{"compound": "YNi2Sb", "space_group": "P63/mmc", "method": "r²SCAN", "unscreened free-carrier plasma energy ħω_p [eV]": 4.08, "minimum unscreened plasma energy over polarizations [eV]": 3.12, "lowest plasmon energy [eV]": 14.51, "solar absorptivity of the opaque material [%]": 49, "visible light transmittance of a 10 nm film [%]": 39, "hyperbolic window width [eV]": 0.00}
{"compound": "GeVO(PO4)", "space_group": "P-1, no. 2", "system": "(100) face", "method": "r²SCAN", "specific surface energy [J/m2]": 0.4}
{"compound": "CaAu4Bi", "space_group": "F-43m, no. 216", "method": "r²SCAN", "shear modulus G [GPa]": 26.4, "Young's modulus of elasticity [GPa]": 72.7, "ν": 0.38, "density ρ [g/cm^3]": 13.5, "bulk modulus B [GPa]": 101, "elastic anisotropy index Aᵁ": 0.17}
{"compound": "EuAl2CmO6", "space_group": "Imm2, no. 44", "method": "r²SCAN", "calculated width of the forbidden gap in the insulating spin sub-band [eV]": 4.54}
{"compound": "Ca3Ni3PdO8", "space_group": "R-3m", "method": "r2SCAN+U", "effective mass of electrons [mₑ]": 1.00}
{"compound": "TiTeS", "space_group": "P3m1, no. 156", "method": "r2SCAN+rVV10", "plasma frequency along the a axis [eV]": 2.04, "plasma energy along the b direction [eV]": 2.04, "ω_p,c [eV]": 0.54, "highest Drude plasma frequency along any direction [eV]": 2.04}
{"compound": "La4ZrSn3", "space_group": "I4/mcm, no. 140", "method": "r²SCAN", "density of states at the Fermi level [per eV per atom]": 0.65}
{"compound": "CuFeRhO4", "space_group": "C2221, no. 20", "method": "r2SCAN+U shifted to the HSE06 gap", "refractive index in the long-wavelength limit": 2.84, "electronic part of the relative permittivity (ε_el)": 8.06, "RI at 589 nm": 4.05, "long-wavelength birefringence": 0.110, "Δn(589 nm)": 0.636, "direct absorption onset at α = 1 μm⁻¹ [eV]": 2.11}
{"compound": "BaAu2SnS4", "space_group": "C2221, no. 20", "system": "Au-on-Ba antisite", "method": "DD-RSH-CAM", "(0/−1) defect level above the top of the valence band [eV]": 0.34, "(0/−1) defect level below the bottom of the conduction band [eV]": 1.48}
{"compound": "LiCo2O4", "space_group": "C2/c, no. 15", "method": "r2SCAN+U", "⟨V_Bader⟩(Li) [Å^3]": 2.9, "⟨V_Bader⟩(Co) [Å^3]": 6.9, "⟨V_Bader⟩(O) [Å^3]": 11.6}
{"compound": "HfZr2TiO8", "space_group": "P-42m", "system": "-0.5% biaxial strain in the (100) plane", "method": "PET-OMat-S (machine-learned potential)", "average volume per atom [Å³/atom]": 11}
{"compound": "Sr3MgTa2O9", "space_group": "P-3m1, no. 164", "method": "r²SCAN", "static relative permittivity": 42, "experiment": "static permittivity 22 (perovskite, ceramic, at 7 GHz)"}
{"compound": "PNF2", "space_group": "Cmc21, no. 36", "method": "r2SCAN+rVV10", "valence-band separation E_v1 − E_v2 [eV]": 0.00}
{"compound": "CuMnIn2Te4", "space_group": "I-42m", "method": "r2SCAN+rVV10", "largest phonon frequency in the Brillouin zone [1/cm]": 193, "average phonon frequency ⟨ω⟩ [1/cm]": 107, "Θ_D from the first moment of the phonon DOS [K]": 204, "width of the largest phonon bandgap [1/cm]": 11, "E_ZPE [meV/atom]": 19.8, "gravimetric heat capacity at constant volume (298 K) [J/(g K)]": 0.226}
{"compound": "K2Sc2USe6", "space_group": "C2/m", "method": "HSE06", "calculated smallest direct band-gap energy E_g,dir [eV]": 2.40}
{"compound": "NaBaAgHfSe4", "space_group": "I-4", "method": "SevenNet-0 (machine-learned potential)", "remark": "without LO-TO splitting", "highest optical phonon frequency at Γ [1/cm]": 210}
{"compound": "Au3Zn8", "space_group": "C2/m", "method": "r²SCAN", "volume-normalized absorption cross section of a small nanosphere in water (400–700 nm) [μm²/μm³]": 10, "volume-normalized absorption cross section of a small nanosphere in water (700–1350 nm) [μm²/μm³]": 2.2}
{"compound": "BiSb", "space_group": "R3m, no. 160", "method": "optB86b-vdW", "density ρ [g/cm^3]": 8.25, "Fermi-level density of states [per eV per atom]": 0.04, "experiment": "BiSb (R-3m): density 8.392 g/cm³ (284.15 K, specific gravity of Bi-Sb alloy)"}
{"compound": "MnPd7Sb2As2", "space_group": "I4/mmm, no. 139", "method": "r²SCAN", "main component V_zz of the EFG tensor at Mn [×10²¹ V/m²]": -0.21, "asymmetry parameter of the electric field gradient at Mn": 0.00, "Mn NQCC (absolute value) [MHz]": 1.71, "max. NQR freq. (Mn) [MHz]": 0.514, "main component V_zz of the EFG tensor at Sb [×10²¹ V/m²]": -6.93, "asymmetry parameter of the electric field gradient at Sb": 0.00}
{"compound": "BaSrO8", "space_group": "P2/m, no. 10", "system": "(1,1) superlattice", "method": "LDA", "near-Fermi-level density of states (DOS, window half-width ≈ 0.4 eV) [states/eV per atom]": 1.093}
{"compound": "LuFe2O4", "space_group": "Pm, no. 6", "method": "r2SCAN+U shifted to the HSE06 gap", "index of refraction along a at a wavelength of 589 nm": 1.53, "refractive index n for 589 nm light polarised almost normal to the a–b plane": 2.26, "589 nm refractive index along an indicatrix axis inclined at 5° to b": 2.46}
{"compound": "LiTlPtO4", "space_group": "Imma, no. 74", "method": "r2SCAN shifted to the HSE06 gap", "index of refraction along a at a wavelength of 589 nm": 2.43, "refractive index along the b axis at 589 nm": 2.31, "refractive index n_c at 589 nm": 2.38}
{"compound": "CuB2O4", "space_group": "I-4, no. 82", "method": "r2SCAN+U", "density ρ [g/cm^3]": 4.31, "decomposition energy (negative if stable) [meV/atom]": 80, "experiment": "CuB2O4 (I-42d): density 3.859 g/cm³ (298 K)"}
{"compound": "LaYIn2", "space_group": "Pmmm", "method": "r²SCAN", "average volume per atom [Å³/atom]": 29}
{"compound": "Am2O2I", "space_group": "C2/m, no. 12", "method": "r²SCAN", "single-crystal elastic constant C44 [GPa]": 15.8, "single-crystal elastic constant C55 [GPa]": 20.1, "single-crystal elastic constant C66 [GPa]": 23.1, "single-crystal elastic constant C15 [GPa]": 2.9, "single-crystal elastic constant C25 [GPa]": -0.8, "single-crystal elastic constant C35 [GPa]": 1.4}
{"compound": "Ba3TiS5", "space_group": "I4/mcm, no. 140", "system": "N-for-S substitution, Wyckoff 16l, x/a = 0.15, y/b = 0.65, z/c = 0.35", "method": "r2SCAN+rVV10 with HSE06 band edges", "(+1/−1) defect level above the top of the valence band [eV]": 0.38, "(+1/−1) defect level below the bottom of the conduction band [eV]": 1.83}
{"compound": "Ba2ScPd3Sb4", "space_group": "P-4m2", "method": "r2SCAN+rVV10", "density of states at the Fermi level [per eV per atom]": 0.34}
{"compound": "CoGeS", "space_group": "P21/c, no. 14", "system": "n-type carriers", "method": "HSE06 + spin-orbit coupling", "Seebeck coefficient S at T = 300 K and doping concentration 1e+18 cm⁻³ [uV/K]": -668, "Seebeck coefficient S at T = 300 K and doping concentration 1e+19 cm⁻³ [uV/K]": -474, "Seebeck coefficient S at T = 300 K and doping concentration 1e+20 cm⁻³ [uV/K]": -278, "Seebeck coefficient S at T = 300 K and doping concentration 1e+21 cm⁻³ [uV/K]": -99}
{"compound": "HgZnSn2Sb4", "space_group": "I-4, no. 82", "system": "In-for-Sn substitution (site 2 of 2), 1 of 8 replaced", "method": "SG4", "calculated gap between the highest occupied and lowest unoccupied levels [eV]": 0.000}
{"compound": "tetragonal CsPb2Br5", "system": "structure from r2SCAN with the rVV10 vdW correction", "method": "TASK", "calculated VBM–CBM gap [eV]": 4.3, "experiment": "optical gap 3.4 eV (tetragonal layered, single crystal, UV-vis absorption)"}
{"compound": "LaRhAl4Ge2", "space_group": "P4/mmm, no. 123", "method": "r²SCAN", "ε_1 at 633 nm": 1.1, "ε_2 at 633 nm": 25}
{"compound": "alpha-PbO2-type GeO2", "method": "B3PW91", "calculated width of the largest electronic gap close to E_F [eV]": 4.207, "calculated gap between the highest occupied and lowest unoccupied levels [eV]": 4.207, "experiment": "GeO2 (rutile, P42/mnm): band gap 4.68 eV"}